First-principles data

Crystal	Space group	System	Method	Remark	Result	lab value
VRh3	P63/mmc	-	DFT (PBEsol)	-	volume per atom 13.2 Å³ per atom	VRh3 (Pm-3m): volume = 13.66 Å³/atom (diffraction)
monoclinic yttrium metaphosphate(100) surface	No. 11	top layer O, then 5 O	r2SCAN meta-GGA	-	surface energy per unit area 0.45 J m-2	-
La2Ir3Pd2B4	Fmmm	-	r2SCAN meta-GGA	-	number of electrons in occupied 5d states per La atom 2.1; normalized first moment of the occupied La 5d projected density of states about E$_F$ -3.28 eV; number of electrons in occupied 4f states per La atom 0.2; normalized first moment of the occupied La 4f projected density of states about E$_F$ -2.58 eV; number of electrons in occupied 5d states per Ir atom 7.8; normalized first moment of the occupied Ir 5d projected density of states about E$_F$ -4.08 eV	-
Li4CaTeI4	C2/m	-	HSE06 hybrid DFT	-	calculated minimum direct band gap 4.19 eV; calculated band gap with SOC 4.00 eV	-
CeAgF5	C2/c	-	r2SCAN meta-GGA	-	volume per atom 19.0 Å³ per atom	-
tetragonal AgFeBr$_4$	No. 112	-	r²SCAN+U+rVV10	-	⟨q$_{Bader}$⟩(Ag) 0.51 e; ⟨q$_{Bader}$⟩(Fe) 1.41 e; ⟨q$_{Bader}$⟩(Br) -0.48 e	-
Mn2FeGa	P4/mmm	-	DFT (PBEsol)	-	longitudinal wave velocity of the polycrystalline aggregate 5.916 km/s; S-wave velocity of the polycrystalline material 3.089 km/s; Debye temperature from elastic constants 454.7 K	-
orthorhombic HfZr$_2$N$_4$	No. 63	-	r2SCAN meta-GGA	-	valence-band separation E$_{v1}$ − E$_{v2}$ 0.28 eV	-
orthorhombic W$_3$B$_2$	No. 71	-	r2SCAN meta-GGA	-	interband ε$_2$ at 0.5 eV 64; interband ε$_2$ at 0.75 eV 58; interband ε$_2$ at 1 eV 46; interband ε$_2$ at 1.25 eV 31; interband ε$_2$ at 1.5 eV 27; interband ε$_2$ at 2 eV 27	-
trigonal TiSnS$_4$	No. 164	(0001) biaxial strain, ε = +1.5%	r²SCAN+D3(BJ)	-	volume per atom 21.5 Å³ per atom	-
monoclinic RbAcRhO$_3$	No. 12	-	r2SCAN meta-GGA	-	largest local spin moment inside an integration sphere 0.56 Bohr magnetons	-
B19 VPt	-	-	r2SCAN meta-GGA	-	(ρλ)_max (worst transport axis) 18.2 ×10⁻¹⁶ Ω m²	-
monoclinic C$_3$H$_4$KN$_7$O(100) surface	No. 4	top layer half a layer of N, then N, K, half a layer of N and N, from the bulk band edges	HSE06 hybrid DFT	-	surface ionization potential (IP) 6.47 eV	-
orthorhombic AcV$_3$O$_9$	No. 20	-	r2SCAN meta-GGA	-	number of electrons in occupied 2p states per O atom 4.7; occupied O 2p band center relative to the valence band maximum -2.11 eV	-
monoclinic Ag$_2$InGa$_6$	No. 12	-	r2SCAN meta-GGA	-	average Bader volume per Ag atom 20.2 Å^3; average Bader volume per In atom 22.2 Å^3; average Bader volume per Ga atom 18.5 Å^3	-
monoclinic tetrabasic lead sulfate	No. 14	oxygen vacancy (V$_{\mathrm{O}}$), at (0.14, 0.67, 0.21) on a 4e lattice site	DD-RSH-CAM	further charges may be stable	(0/2+) transition level above the valence band 2.78 eV; (0/2+) transition level below the conduction band 1.48 eV	-